DFT results

compound  space group  functional  volume per atom [Å^3/atom]  experiment
Co$_{4}$NiTa  F-43m, #216  PET-OMat-S (machine-learned potential)  12.0  -
C18H20N2Se2  P-1  r2SCAN+rVV10  9.6  volume = 10.30 Å³/atom (296 K, diffraction)
CuSO4·3H2O  Cc  r2SCAN+U  8.8  volume = 8.83 Å³/atom (100 K, diffraction)
GeLi$_{2}$S$_{3}$SeSn  Cm, #8  PBEsol  21.2  -
Ba$_{5}$Pd$_{6}$  Cmmm, #65  r2SCAN  29.3  -
Mn4Co3Pt  P4/mmm  PBEsol  12.0  -
Ba$_{2}$Rb$_{3}$Se$_{6}$U  C2/m, #12  r2SCAN+rVV10  35.1  -
La2Ru3Pt  R-3m  PBEsol  18.5  -